DFT results

compound, space group, method, result, lab value
Ta2Ni3, "I4/mmm, tetragonal", r2SCAN, calculated density 13.23 g/cc; cohesive energy E_c 6.17 eV atom⁻¹; N(E_F) 0.837 per eV per atom, -
LiH2OCl, Cmcm, PBEsol, cell length a 7.558 Å; unit-cell parameter b 7.552 Å; cell parameter along the c axis 7.515 Å; calculated density 1.871 g/cc; avg. NN distance r_NN 1.421 Å; average distance between Cl and its 2 nearest neighbours 2.107 Å, "a = 7.583, b = 7.681, c = 7.623 Å (diffraction, on the paper's own axes); LiH2OCl (tetragonal): density = 1.78 g/cm³"